First-principles data

tetragonal AgGa14Al (space group #123) / r2SCAN / unscreened Drude ħω_p: 9.19 eV / lowest-energy plasmon: 13.77 eV / plasmonic FOM (−Re ε/Im ε) at 633 nm: 2.9 / solar absorptivity of the opaque material: 8 % / visible light transmittance of a 10 nm film: 8 % / hyperbolic bandwidth: 0.00 eV
rhombohedral CaRh3Si7 (space group #167) / r2SCAN / Im ε_inter at ħω = 0.5 eV: 31 / Im ε_inter at ħω = 0.75 eV: 12 / Im ε_inter at ħω = 1 eV: 14 / Im ε_inter at ħω = 1.25 eV: 16 / Im ε_inter at ħω = 1.5 eV: 21 / Im ε_inter at ħω = 2 eV: 16
cubic Mg6Sn2N (space group #225) / r2SCAN / theoretical band gap including spin-orbit coupling: 0.00 eV
tetragonal LiBiPd2O4 (space group #129) / r2SCAN + SOC (remark: The undoped crystal's own electrons and holes change the coefficient by 10 μV/K or more up to 10¹⁸ per cm³ at 600 K and up to 10¹⁹ at 900 K, and the second set's often at heavier doping and lower temperature too. Those values, of which some even have their sign reversed, hang on the gap, and on giving electrons and holes the same relaxation time. r2SCAN usually makes a gap too narrow. HSE06 gives these bands a gap of 1.66 eV) / undoped electrical conductivity over relaxation time at 300 K: 1.7e-05 ×10¹⁸ per Ω m s / undoped electrical conductivity over relaxation time at 600 K: 0.015 ×10¹⁸ per Ω m s / undoped electrical conductivity over relaxation time at 900 K: 0.18 ×10¹⁸ per Ω m s
trigonal SrScPt2Zn2 (space group #164) / r2SCAN / Sr-site V_zz: -5.91 ×10²¹ V/m² / EFG asymmetry parameter η at the Sr site: 0.00 / modulus of the strontium nuclear quadrupole coupling e²Qq/h: 43.6 MHz / frequency of the uppermost Sr NQR line: 7.26 MHz / Sc-site V_zz: 1.25 ×10²¹ V/m² / EFG asymmetry parameter η at the Sc site: 0.00
D1a WNi4 / r2SCAN / mean atomic volume: 11.4 Å³ per atom [expt.: volume 11.67 Å³/atom (diffraction)]
Ti6IrP2 (space group P-62m) / r2SCAN / Ti 3d PDOS at E_F (states/eV/Ti atom): 0.95 / Ir 5d PDOS at E_F (states/eV/Ir atom): 0.27 / P 3p PDOS at E_F (states/eV/P atom): 0.055
cubic Ta3NiAl2N (space group #227) / r2SCAN / volume-normalised absorption cross-section of a small spherical particle in water over 400–700 nm: 14 μm²/μm³ / volume-normalised absorption cross-section of a small spherical particle in water over 700–1350 nm: 5.4 μm²/μm³